First-principles data

According to rVV10, monoclinic C6H4BCl3N2Se [C2/m] (under 6 GPa) has a lowest zone-centre optic mode frequency (negative when imaginary) of 74.18 cm⁻¹.

At the r²SCAN+rVV10 level, the (11-20) facet of trigonal ordered Cd0.5Zn0.5Te [P3m1] (top layer CdZnTe2, then CdZnTe2) shows a mean tensile surface stress (τ11 + τ22)/2 of 0.4 N/m.

At the r²SCAN+rVV10 level, orthorhombic Rb4As3 [Cmcm] shows an electron band mass of 1.10 m₀.

At the r²SCAN + spin-orbit coupling level, Lu3BC3 [Cmcm] (remark: The undoped crystal's own electrons and holes change the coefficient by 10 μV/K or more up to 10²¹ per cm³ at 300 K, up to 10²¹ at 600 K and up to 10²¹ at 900 K, and the second set's often at heavier doping and lower temperature too. Those values, of which some even have their sign reversed, hang on the overlap, and on giving electrons and holes the same relaxation time. r2SCAN can close a real gap) shows a Seebeck coefficient S (undoped, DOS scattering, 900 K) of 13 μV/K.

At the r²SCAN+rVV10 level, BiSe2 [C2/m] shows a √⟨u²⟩ per Cartesian component for Bi at 298 K of 0.138 Å and a √⟨u²⟩ per Cartesian component for Se at 298 K of 0.130 Å.

According to r2SCAN, orthorhombic Al2SnO5 [Pnnm] has an enthalpy of formation of -2.5 eV/atom.

According to r2SCAN, tetragonal ordered Hg0.5Zn0.5Te [P-4m2] (ε_biax = +3% in the (001) plane, all other strains zero) has a mean nearest-neighbour distance of 2.764 Å, a d_min(Hg–first shell) of 2.881 Å and a first-shell Hg bond distance (max.) of 2.881 Å.

According to r²SCAN+rVV10, orthorhombic Ba2OTe [Cmcm] has an average QTAIM charge of Ba of 1.44 e, an average QTAIM charge of O of -1.47 e and an average QTAIM charge of Te of -1.41 e.

According to MEAM (force field), fct iron platinum (uniaxial [100] strain of +3%, laterally clamped) has an E_strain of 11.49 meV/atom and a σ_uniaxial (tensile > 0) of 8.786 GPa.

At the r2SCAN level, tetragonal Hf3ZnIn2 [P4/mmm] shows a mean Hf Bader volume of 17.9 Å³, a mean Zn Bader volume of 18.8 Å³ and a mean In Bader volume of 24.1 Å³.

At the HSE06 level, the complex formed by a missing oxygen atom and substitutional carbon on the silicon site in alpha-quartz silica shows a complex binding energy (isolated defects minus complex) for (C_{Si}–v_{O})^1- from C_{Si}^0 + v_{O}^1- of 1.70 eV.

At the r2SCAN level, tetragonal La5Pt3Cu2Al15 [I4mm] shows a N(EF) of 0.42 per eV per atom.

According to r²SCAN+rVV10, R-3m BaGeF6(10-10) on I-42m Zr3GeO8(001) has a work of separation W_sep of 0.59 J m-2, a minimum distance across the interface d_min of 2.38 Å and an interfacial dipole of -0.49 eV.

According to HSE06+D3, monoclinic HfSe2S [P2_1/m] has a magnetic moment of 0.0 μB/atom.

Experiment gives CuNbO3 (C2/m) a smallest direct gap of 2.09 eV (powder, diffuse reflectance). At the r²SCANh level, rhombohedral CuNbO3 [R3c] shows a calculated direct gap Eg^dir of 1.67 eV and a ρ_calc of 6.15 g/cc.

At the HSE06 level, the complex formed by a gallium self-interstitial and substitutional arsenic on the nitrogen site in wurtzite gallium nitride [P6_3mc] shows a metastable (2+/3+) CTL above the VBM of 2.18 eV, a metastable (2+/3+) CTL below the CBM of 1.01 eV, a metastable (1+/2+) CTL above the VBM of 1.81 eV and a metastable (1+/2+) CTL below the CBM of 1.39 eV.